Calculated properties

Crystal; Space group; Case; Functional; Result; experimental value
Ca2Pd3Au9; C222, no. 21; -; r2SCAN meta-GGA; computed band gap with spin-orbit coupling 0.00 eV; -
AgPdTeO6; P-31c, no. 163; -; r2SCAN meta-GGA; computed band gap with spin-orbit coupling 0.00 eV; -
Pt3In7; Im-3m, no. 229; -; r2SCAN meta-GGA; computed band gap with spin-orbit coupling 0.00 eV; -
Li3Pu2HfSe6; C2/m, no. 12; -; r2SCAN meta-GGA; computed band gap with spin-orbit coupling 0.00 eV; -
LaOs2; P6_3/mmc, no. 194; -; r2SCAN meta-GGA; computed band gap with spin-orbit coupling 0.00 eV; band gap = 0 eV (C14, a metal, no gap)
LaInBi2; P4/mmm, no. 123; -; r2SCAN+rVV10; computed band gap with spin-orbit coupling 0.00 eV; -
ZnSe0.964O0.036; P6_3mc, no. 186; random solid solution; HSE06 hybrid DFT; "computed band gap with spin-orbit coupling 2.11 eV; computed gap bowing 6.89 eV"; -
ZrGe0.5Si0.5O4; I41/a; random alloy; HSE06 hybrid DFT; "computed band gap with spin-orbit coupling 5.88 eV; computed least direct gap 6.11 eV; computed gap bowing 0.23 eV"; -
MnNi2Pt3; Cmmm, no. 65; -; r2SCAN meta-GGA; computed band gap with spin-orbit coupling 0.00 eV; -
Tl3Ca2CeSe6; C2/m, no. 12; -; r2SCAN+rVV10; computed band gap with spin-orbit coupling 0.00 eV; -
La2Ni3IrSi4; P-4m2, no. 115; -; r2SCAN meta-GGA; computed band gap with spin-orbit coupling 0.00 eV; -
Hf2Co3Cu4; Fmmm, no. 69; -; r2SCAN meta-GGA; computed band gap with spin-orbit coupling 0.00 eV; -
WCrB2; I41md; -; r2SCAN meta-GGA; computed band gap with spin-orbit coupling 0.00 eV; -
SrAu2ZnAl; I-4m2, no. 119; -; r2SCAN meta-GGA; computed band gap with spin-orbit coupling 0.00 eV; -
CsRb3K4Br8; R-3m, no. 166; -; HSE06 hybrid DFT; computed band gap with spin-orbit coupling 5.38 eV; -
Ga0.5Al1.5O3; C2/m; random alloy; HSE06 hybrid DFT; "computed band gap with spin-orbit coupling 5.74 eV; computed least direct gap 5.98 eV; computed gap bowing 1.26 eV"; Ga0.5Al1.5O3 (alloy, R-3c): band gap = 7.88 eV (film, XPS energy-loss onset)
Cu0.5Ag0.5AlS2; I-42d, no. 122; random solid solution; HSE06 hybrid DFT; "computed band gap with spin-orbit coupling 2.99 eV; computed gap bowing 0.66 eV"; -
ordered ScSb0.5P0.5; R-3m, no. 166; -; HSE06 hybrid DFT; computed band gap with spin-orbit coupling 0.00 eV; -
SrSn3; R-3m, no. 166; -; r2SCAN meta-GGA; computed band gap with spin-orbit coupling 0.00 eV; -
WFe4Pt; F-43m, no. 216; -; r2SCAN meta-GGA; computed band gap with spin-orbit coupling 0.00 eV; -
Pb0.636Mg0.364S; Fm-3m; random alloy; HSE06 hybrid DFT; computed band gap with spin-orbit coupling 1.43 eV; -
Pd6Au2B; Fm-3m; -; r2SCAN meta-GGA; computed band gap with spin-orbit coupling 0.00 eV; -
Mg4Pt2InGe; P-6m2, no. 187; -; r2SCAN meta-GGA; computed band gap with spin-orbit coupling 0.00 eV; -
Sr2PtAs3; Fmmm; -; HSE06 hybrid DFT; computed band gap with spin-orbit coupling 0.00 eV; -